* Li$_{2}$SiSeS$_{2}$ (space group Cmc2$_{1}$): hybrid DFT (HSE06) calculated E$_{gap}$ 3.96 eV
* Mg$_{3}$VO$_{4}$ (space group Cmmm), at 600 kelvin: r2SCAN+U median mean free path of heat carriers 19 nm, median group velocity of heat-carrying phonons 5.1 km s⁻¹, median τ$_{ph}$ (heat carriers) 3.3 ps
* Ag$_{3}$Sn (space group I4/mmm): DFT (r2SCAN) mean atomic volume 18.9 A^3/atom; vs experimental value: Ag3Sn (Pmmn): volume = 18.49 Å³/atom (diffraction)
* Pd$_{3}$Te$_{2}$ (021)/ZrCl$_{2}$ (0001): r2SCAN+rVV10 minimum atom–atom distance between film and substrate 2.93 Å
* Mg$_{2}$HfPd$_{9}$ (space group P4/mmm): DFT (r2SCAN) average Bader volume of Mg 5.5 Å3, average Bader volume of Hf 12.2 Å3, average Bader volume of Pd 18.0 Å3
* Ca4LaB3O10 (space group Cm), at 10 GPa: DFT-PBEsol total (electronic + ionic) dielectric constant 10.4; vs experimental value: Ca4LaB3O10 (Cm) at ambient pressure: static permittivity = 14.3 (along b, free permittivity ε22)
* LiNb$_{3}$O$_{8}$ (space group Cm): DFT (r2SCAN) CBM effective mass 5.50 m_e
* KPb$_{2}$CeBr$_{8}$ (space group P2/m): r2SCAN+U shifted to the HSE06 gap n (λ = 589 nm, E at 40° to c) 1.84, n (λ = 589 nm, E at 41° to a) 1.88, b-axis refractive index at 589 nm 1.89